* benitoite-type BaTiSi$_3$O$_9$: optB88-vdW bulk modulus B 115 GPa [experimental value: bulk modulus 117.9 GPa (benitoite, low-pressure hexagonal, single crystal, single-crystal X-ray diffraction compression)]
* Sr$_2$Mg$_{15}$Al$_2$ (R$\bar{3}$m, no. 166): r2SCAN meta-GGA bulk modulus B 36 GPa
* shandite Co$_3$InSnS$_2$: r2SCAN meta-GGA bulk modulus B 114 GPa
* BaLaSn (I4/mmm, no. 139): r2SCAN+rVV10 bulk modulus B 32 GPa